1. α-Al2O3 (space group R-3c), C on Al's site next to Ge on Al's site: PBE0 (remark: C_Al–Ge_Al(-3) has rearranged away from the named sites; the host may rearrange around C_Al–Ge_Al(-3); the host may rearrange around C_Al(-2)) E_bind (C_Al^{2-} + Ge_Al^{-} → (C_Al–Ge_Al)^{3-}, positive means attraction) 1.86 eV
2. Ca2CuO3 (space group Immm), +1% uniaxial strain along [001]: DFT (r2SCAN) volume 12 A^3/atom; vs experiment: unstrained Ca2CuO3 (Immm): volume = 12.56 Å³/atom (diffraction)
3. tetragonal SrSiP2 (space group I-42d): r2SCAN shifted to the HSE06 gap computed optical absorption onset relative to E_g 0.77 eV, direct absorption onset at α = 10 μm⁻¹ 3.23 eV, direct contribution to the absorption coefficient at 589 nm 0.037 per μm, theoretical maximum power conversion efficiency of a 0.5 μm thick solar cell from direct absorption 8.7 %
4. monoclinic WTe2Cl6 (space group P21/c): r2SCAN+U+rVV10 magnetic moment 0.0 μB per atom
5. hexagonal MoAl5 (space group P-62m): HISS compression modulus 129 GPa
6. tetragonal Y3ZnAl2 (space group P4/mmm), Si_Al defect, substitution level 1/8: SevenNet-l3i5 (machine-learned potential) substitutional energy -0.5 eV
7. TmPtAl (space group Pnma), (100) surface, ending in Tm over Al: DFT (r2SCAN) perpendicular relaxation of the outermost thulium atoms away from the slab's central plane -0.22 angstrom
8. tetragonal LaTa2Ir2 (space group I4/mmm): OFR2 (remark: doubtful: it includes the strain energy of another functional's geometry) formation energy per atom -0.6 eV/atom
9. monoclinic GeSi2As3 (space group C2/m), V_Ge defect: r2SCAN+rVV10 with HSE06 band edges (remark: further charges may be stable) emission bandwidth at 300 K for hole capture by a center of charge -1 0.26 eV
10. Mg8IrSn2 (space group Immm): DFT (r2SCAN) N(E_F) including spin-orbit coupling 0.28 per eV per atom
11. rhombohedral YNi2Ga(11-20) (space group R-3m), d_slab = 12.3 Å: hybrid DFT (HSE06) work function 4.0 eV
12. rhombohedral Li2PbCdBr6 (space group R3): r2SCAN shifted to the HSE06 gap+SOC n_∞ 2.06, electronic part of the relative permittivity (ε_el) 4.26, refractive index at a wavelength of 589 nm 2.16, double refraction at long wavelengths 0.035, optical anisotropy Δn (589 nm) 0.041, V_d 15
13. orthorhombic NaGaSiS4 (space group Cmcm): DFT (r2SCAN) electric field gradient V_zz at Na -0.74 ×10²¹ V/m², (V_xx − V_yy)/V_zz at the Na site 0.86, abs(C_Q) for Na 1.85 MHz, highest Na NQR frequency 1.03 MHz, electric field gradient V_zz at Ga 2.04 ×10²¹ V/m², (V_xx − V_yy)/V_zz at the Ga site 0.07
14. orthorhombic Hf3AlO(131) (space group Cmcm): DFT (r2SCAN) specific surface energy 1.9 J/m2
15. tetragonal TiNb2PtCu6 (space group P4mm): PET-OMat-S (machine-learned potential) formation energy per atom -0.1 eV/atom
16. LiTa3O8(110) covered by Ti(0001): r2SCAN+rVV10 with HSE06 band edges (remark: this method failed a lab check: a barrier's change between two metals on one substrate) n-type Schottky barrier height 0.283 eV, p-type Schottky barrier height 4.62 eV
17. triclinic C18H15F4IrNO (space group P-1): r2SCAN+rVV10 per-atom electron population of the occupied N(2p) states 3.5, band center ε_2p − E_VBM of occupied N states -4.53 eV, per-atom electron population of the occupied H(1s) states 0.7, band center ε_1s − E_VBM of occupied H states -5.82 eV, per-atom electron population of the occupied Ir(5d) states 7.5, band center ε_5d − E_VBM of occupied Ir states -3.07 eV
18. tetragonal BaZnS2 (space group P42/m): optB88-vdW compression modulus 31 GPa
19. monoclinic cupric oxide: hybrid DFT (HSE06) volume 11 A^3/atom; vs experiment: volume = 10.11 Å³/atom (diffraction)
20. monoclinic K2Ti5Te8 (space group Pm), double counting: fixed, bands: r2scan, kelvin: 600: r2SCAN+DMFT at 600 K with a fixed double counting, paramagnetic DMFT spectral gap in the paramagnetic state 0.0 eV, maximum persistent local magnetic moment along one axis in the paramagnetic state (DMFT) 0.78 μ_B, maximum instantaneous local moment along a single axis (DMFT) 1.70 μ_B
21. Na2VOF4 (space group C2/c): r2SCAN+U separation of the two highest valence bands in the VBM spin channel 0.00 eV, energy offset to the valence-band maximum of the other spin channel 2.53 eV
22. tetragonal Mo9Tc11Zn3Si37 (space group P4mm), without spin polarization: DFT (r2SCAN) volume 13 A^3/atom
23. triclinic C3NH5Br (space group P-1), free-standing 2D crystal, 2 layers thick: rVV10 (remark: doubtful) hole effective mass (harmonic mean over directions) 8.002 m0
24. orthorhombic Y4Ni3Pd (space group Pmm2): DFT (r2SCAN) minimum Ni–Ni interatomic distance 2.56 angstrom, shortest Ni–Pd bond length 2.68 angstrom, shortest Y–Ni bond length 2.79 angstrom, shortest Y–Pd bond length 2.92 angstrom